CoAl2O4 (Fd-3m): theory against experiment

Formation energy
- calculated, PBE+U: -2.873 eV/atom
- calculated, r2SCAN+rVV10: -2.781 eV/atom
- calculated, r2SCAN+U: -2.833 eV/atom
- calculated, GGA-PBEsol: -2.445 eV/atom
- calculated, r2SCANh: -2.837 eV/atom
- calculated, HSE: -2.739 eV/atom
- calculated, GGA-PBE: -2.381 eV/atom
- calculated, r2SCAN+U+rVV10: -2.823 eV/atom
- calculated, r²SCAN: -2.719 eV/atom
- measured: -1948.9 kJ/mol, or -2.8856 eV/atom (formation enthalpy, 298 K)
- measured: -1946.8 kJ/mol, or -2.8825 eV/atom (formation enthalpy, cubic, 298 K)
- measured: -1947 kJ/mol, or -2.8829 eV/atom (formation enthalpy, 298 K)

Thermal expansion at 300 K
- calculated, a learned potential, quasi-harmonic to first order, on a structure that the potential relaxed and DFT didn't: 5.2 10⁻⁶/K
- measured: 8.5 10⁻⁶/K (spinel)
- measured: 8.52 10⁻⁶/K (298 to 1273 K)
- measured: 8.7 10⁻⁶/K (spinel, listed for 800 °C)
- measured: 8.72 10⁻⁶/K (powder, 298 to 1273 K, high-temperature X-ray diffraction)

C12
- calculated, r2SCAN+U: 170 GPa
- measured: 170.3 GPa (single crystal, ultrasonic)

Curie-Weiss temperature
- calculated, r2SCAN+U: -58 K
- measured: -89 K (spinel)

Young's modulus
- calculated, r²SCAN: 256 GPa
- calculated, HSE: 263 GPa
- calculated, r2SCAN+rVV10: 255 GPa
- calculated, r2SCAN+U+rVV10: 259 GPa
- calculated, r2SCAN+U: 260 GPa
- measured: 285 GPa (ceramic, 298 K, extrapolated to zero porosity)

C44
- calculated, r2SCAN+U: 138 GPa
- measured: 138.6 GPa (single crystal, ultrasonic)

Highest zone-center phonon (calculated without LO-TO splitting)
- calculated, r2SCAN+U+rVV10: 790 cm⁻¹
- calculated, r²SCAN: 783.2 cm⁻¹
- calculated, PET-OMat-S (machine-learned potential): 744.2 cm⁻¹
- calculated, PBEsol+U: 758 cm⁻¹
- calculated, rigid-ion Morse (force field): 934.6 cm⁻¹
- calculated, GGA-PBEsol: 751.5 cm⁻¹
- calculated, r2SCAN+U: 785 cm⁻¹
- measured: 751 cm⁻¹ (powder, Raman)
- measured: 755 cm⁻¹ (single crystal, Raman)

Density
- calculated, r2SCANh: 4.46 g/cm³
- calculated, r2SCAN+U+rVV10: 4.44 g/cm³
- calculated, r2SCAN+rVV10: 4.46 g/cm³
- calculated, r2SCAN+U: 4.41 g/cm³
- calculated, GGA-PBEsol: 4.448 g/cm³
- calculated, r²SCAN: 4.43 g/cm³
- calculated, HSE: 4.43 g/cm³
- calculated, DFT-LDA: 4.573 g/cm³
- calculated, GGA-PBE: 4.316 g/cm³
- measured: 4.5 g/cm³ (spinel, X-ray density)

Heat capacity at 300 K
- calculated, a learned potential, quasi-harmonic to first order, at constant pressure, without any electrons' part, on a structure that the potential relaxed and DFT didn't: 118.3 J/(K mol CoAl2O4)
- measured: 132.23 J/(mol K) (heat capacity, 298 K)

C11
- calculated, r2SCAN+U: 294 GPa
- measured: 290.5 GPa (single crystal, ultrasonic)